DFT results

* RhNi3Cu4 (space group I4/mmm), at 5 GPa: DFT-r2SCAN lattice constant a 3.531 Å, lattice constant c 14.31 Å, density 9.924 g/cm³, mean distance to the nearest neighbour 2.472 Å, shortest distance from Cu to its first shell of neighbours 2.464 Å, longest distance from Cu to its first shell of neighbours 2.560 Å
* strontium lithium aluminum nitride (space group No. 2): HSE06+D3 lattice constant a 5.757 Å, lattice constant b 7.369 Å, lattice constant c 9.792 Å, cell angle α 83.47 degrees, cell angle β 76.77 degrees, cell angle γ 79.55 degrees
* HfTaVC2 (space group R3m), B substituting for C (next to 3 Ta and 3 V), 1 in 14: DFT-r2SCAN lattice constant a 3.133 Å, lattice constant c 22.11 Å, mean distance from the doped site to its 6 nearest neighbours 2.185 Å, change in volume per atom 0.369 %
* C4H16Cl4FeN2 (space group No. 14), at a pressure of 2 GPa: r2SCAN+D3(BJ) lattice constant a 7.438 Å, lattice constant b 10.65 Å, lattice constant c 14.81 Å, density 1.821 g/cm³, mean distance to the nearest neighbour 1.278 Å, shortest distance from Fe to its first shell of neighbours 2.257 Å
* akimotoite (magnesium metasilicate): r2SCAN0 lattice constant a 4.697 Å, lattice constant c 13.472 Å [experiment: a = 4.728, c = 13.559 Å (ilmenite type)]
* protactinium arsenide (Pa3As4) (space group No. 220), Bi at the As position, site fraction 1/16: DFT-r2SCAN lattice constant a 8.616 Å, mean distance from the doped site to its 9 nearest neighbours 3.151 Å, change in volume per atom 1.903 %
* Tl2Ba2CaCu2O8 (space group I4/mmm): revTPSS lattice constant a 3.844 Å, lattice constant c 29.890 Å [experiment: a = 3.85 Å (Tl-2212, single crystal, self-flux grown, nominal oxygen content)]
* D03 Fe3Ga: r2SCAN0 lattice constant a 5.895 Å [experiment: a = 5.812 Å]
* magnesium zinc oxide (Mg5Zn2O7) (space group No. 139), at a pressure of 5 GPa: DFT-r2SCAN lattice constant a 2.959 Å, lattice constant c 29.26 Å, density 4.721 g/cm³, mean distance to the nearest neighbour 2.080 Å, shortest distance from Zn to its first shell of neighbours 2.093 Å, longest distance from Zn to its first shell of neighbours 2.116 Å
* Be3SnS2Te2 (space group No. 156), at a pressure of 6 GPa: DFT-r2SCAN lattice constant a 3.444 Å, lattice constant c 14.80 Å, density 5.079 g/cm³, mean distance to the nearest neighbour 2.209 Å, mean distance from the Be site to its 4 nearest neighbours 2.186 Å
* ZnV2O4 (space group I41/amd): DFT-PBEsol lattice constant a 5.848 Å, lattice constant c 8.394 Å, density 5.350 g/cm³, mean distance to the nearest neighbour 1.953 Å, shortest distance from O to its first shell of neighbours 1.936 Å, longest distance from O to its first shell of neighbours 2.019 Å [experiment: a = 5.953, c = 8.374 Å (1.8 K, neutron powder diffraction); ZnV2O4 (Fd-3m): density 5100 kg/m³]
* HfPt2Se5Te (space group No. 156), (0001)-plane biaxial strain: -0.8%: r2SCAN+D3(BJ) lattice constant a 3.746 Å, lattice constant c 17.44 Å, density 8.546 g/cm³, mean distance to the nearest neighbour 2.584 Å, shortest distance from Hf to its first shell of neighbours 2.664 Å, longest distance from Hf to its first shell of neighbours 2.670 Å
* TaTiNbMo3 intermetallic (space group No. 10): DFT-r2SCAN lattice constant a 6.465 Å, lattice constant b 3.197 Å, lattice constant c 10.04 Å, density 10.24 g/cm³, mean distance to the nearest neighbour 2.730 Å, β of the conventional cell 107.6 °
* cadmium mercury zinc sulfide (CdHgZnS3) (space group No. 4), Sn at the Hg position, site fraction 1/6: DFT-r2SCAN lattice constant a 7.063 Å, lattice constant b 6.636 Å, lattice constant c 7.035 Å, mean distance from the doped site to its 4 nearest neighbours 2.755 Å, change in volume per atom 1.373 %
* 1T-manganese diselenide, (0001)-plane biaxial strain: +2.25%: r2SCAN+rVV10 lattice constant a 3.653 Å, lattice constant c 5.498 Å, density 5.565 g/cm³, mean distance to the nearest neighbour 2.506 Å, shortest distance from Se to its first shell of neighbours 2.506 Å, longest distance from Se to its first shell of neighbours 2.506 Å
* ScPtLi2 intermetallic (space group No. 123), at a pressure of 10 GPa: DFT-r2SCAN lattice constant a 3.653 Å, lattice constant c 4.460 Å, density 7.083 g/cm³, mean distance to the nearest neighbour 2.583 Å